Simulation summary

Crystal  Space group  Case  expt.  Method  Remark  Result
ordered In0.5Sc0.5N  P-4m2, #115  in the unit cell of InGaN2  -  MS2  -  direction-averaged hole mass m_h (harmonic mean) 0.971 m_0
AlPdLu  Pnma, #62  -  -  DFT (r2SCAN)  -  density 9.06 g/cm³; formation energy ΔE_cp relative to the most competing phases -51 meV atom⁻¹; cohesive energy (E_coh) 4.92 eV atom⁻¹; total density of states (TDOS) at E_F 0.38 per eV per atom
ordered In0.5Ga0.5P  P3m1, #156  -  In0.5Ga0.5P (phase not stated): band gap 1.86 eV (lattice-matched to GaAs; varies with ordering)  GW (G0W0@PBE)  -  computed E_g 1.31 eV
KPt4Ga4  I422  -  -  DFT (r2SCAN)  -  net spin moment 0.00 μ_B/atom
B2SO6  P43212, #96  -  -  PBE0  -  ΔH_f -1.80 eV atom⁻¹
rock salt BiSc  Fm-3m, #225  -  -  revTPSS  -  stiffness matrix element C44 20.25 GPa; Poisson's ratio (Voigt–Reuss–Hill average) 0.276; isotropic aggregate V_P 3.684 km/s; transverse sound velocity v_t of the polycrystalline aggregate 2.048 km/s; Debye temperature Θ_D from the average sound velocity 227.3 K
V2TiCl6  Pnn2, #34  -  -  r2SCAN+U+rVV10  the magnetic order is undecided  site magnetic moment (max.) 2.50 μ_B; μ_0M_s 0.24 T; energy of the lowest non-ferromagnetic order relative to the ferromagnetic state -89 meV per magnetic atom
corundum (Al2O3)  -  -  electronic permittivity 3.1 (single crystal, 300 K), size of the birefringence 0.008 (corundum, ruby and sapphire varieties), refractive index 1.76 (corundum, average value)  an independent-particle absorption spectrum (r2SCAN, shifted to HSE06's gap)  -  photon energy at which the absorption coefficient reaches 1 μm⁻¹ 8.14 eV; ε_∞ (IPA) 2.92; zero-frequency birefringence at the independent-particle level 0.010; zero-frequency IPA refractive index n(0) 1.71; birefringence Δn at 589 nm for a photon energy below the direct gap 0.010; refractive index at 589 nm (for photon energies below the direct gap) 1.72
TlGeBr3  R3c, #161  -  -  hybrid DFT (HSE06)  -  computed E_g 2.29 eV
Cu6S5  R-3, #148  spin polarization neglected  -  DFT (r2SCAN)  -  density 4.85 g/cm³; cohesive energy (E_coh) 3.51 eV atom⁻¹; total density of states (TDOS) at E_F 0.759 per eV per atom
AlCoSb2Se6  P21/m, #11  -  -  r2SCAN+rVV10  -  lowest zone-center optical phonon frequency 30 cm^-1; max. Gamma-point phonon frequency (incl. LO/TO splitting) 344 cm^-1
cubic NbC  -  at p = 4 GPa  NbC (Fm-3m) at ambient pressure: zone-centre TO phonon 17 THz (zone-centre optical mode, TO and LO not distinguished)  PET-OMAD-S (machine-learned potential)  without LO-TO splitting  highest phonon wavenumber at q = 0 (without LO–TO splitting) 535 cm^-1
Mg2CdZnTe4  Cm  -  -  r2SCAN+D4  -  direction-averaged hole mass m_h (harmonic mean) 0.421 m_0
AgLiSe  F-43m, #216  -  -  r2SCAN, with polar phonons by Feynman's polaron  -  effective mass of the large electron polaron 0.118 m_0; Fröhlich polaron mass for holes 0.829 m_0
TlCsPo2  I4/mcm, #140  -  -  Slack's formula on r2SCAN+rVV10's elastic constants  -  lattice thermal conductivity estimated with the Slack equation at room temperature 0.6 W/(m K)
Ni2ScSi2  Fmmm, #69  -  -  DFT (LDA)  -  volume per atom 13.2 Å3/atom
Ba7B16O31  C2, #5  -  -  r2SCAN, of the electrons alone, at long wavelengths  -  optical birefringence 0.143
CoKF4  Cmc21, #36  -  -  hybrid DFT (HSE06)  -  computed minimum direct band gap 4.21 eV
TaCsO2F2  P4/mmm, #123  -  -  hybrid DFT (HSE06)  without LO-TO splitting  highest phonon wavenumber at q = 0 (without LO–TO splitting) 558 cm^-1
IrLuLa2  Pnma, #62  spin polarization neglected  -  DFT (r2SCAN)  -  density 9.06 g/cm³; cohesive energy (E_coh) 5.36 eV atom⁻¹; total density of states (TDOS) at E_F 1.037 per eV per atom
GaP with 45% GaAs, doped with 10^18 cm⁻³ Mg, grown at 1000 °C with anion share 0.85 and 10^−4 bar of hydrogen, annealed at 600 °C  -  -  -  VASP (PBEsol)  -  log10 of the free hole concentration p in cm⁻³ 17.91; log10 dopant solubility [cm^-3] 19.55; chemical-potential supersaturation -0.505 eV
Al3Cu2Ni  P4/mmm, #123  -  -  DFT-PBEsol  -  lowest zone-center optical phonon frequency (negative if imaginary) 126.9 cm^-1
wurtzite MgSe  P63mc, #186  -  -  DFT-PBE  -  G_VRH 15.75 GPa; polycrystalline Young's modulus (Hill) 42.32 GPa; stiffness matrix element C11 67.98 GPa; stiffness matrix element C12 37.28 GPa; stiffness matrix element C13 31.72 GPa
GaAl2N3  I4/mmm  -2.25% biaxial strain in the (100) plane, other dimensions held  -  DFT-PBE  -  average electron effective mass 0.47 m_0
cubic Ag2O  Pn-3m  at 12 GPa  -  DFT-PBEsol  -  stiffness matrix element C11 138.2 GPa; stiffness matrix element C12 150.2 GPa; stiffness matrix element C44 -16.20 GPa
CuYBaTe2S  Cmcm, #63  -  -  DFT (r2SCAN)  -  ΔH_f -1.63 eV atom⁻¹
Cd2AsO4F  C2/c, #15  -  -  hybrid DFT (HSE06)  -  computed E_g 3.69 eV
GaAlNa  P4/nmm, #129  -  -  PET-MAD-S 1.6 (machine-learned potential)  -  ΔH_f -0.13 eV atom⁻¹
Ge4SSe3  Pm  -  -  DFT (LDA)  -  computed minimum direct band gap 0.924 eV
Ca2SnO4  Pbam  -  -  DFT (r2SCAN)  -  net spin moment 0.00 μ_B/atom
Rb6ZnTe4  P63mc  -  -  PBE0  -  electronic band gap at the PBE0 level 2.89 eV
ordered Al0.5In0.5P  P-4m2, #115  -  Al0.5In0.5P (zincblende random alloy, F-43m): smallest direct gap 2.6 eV (film, low-temperature optical absorption)  PBE0  -  computed E_g 3.02 eV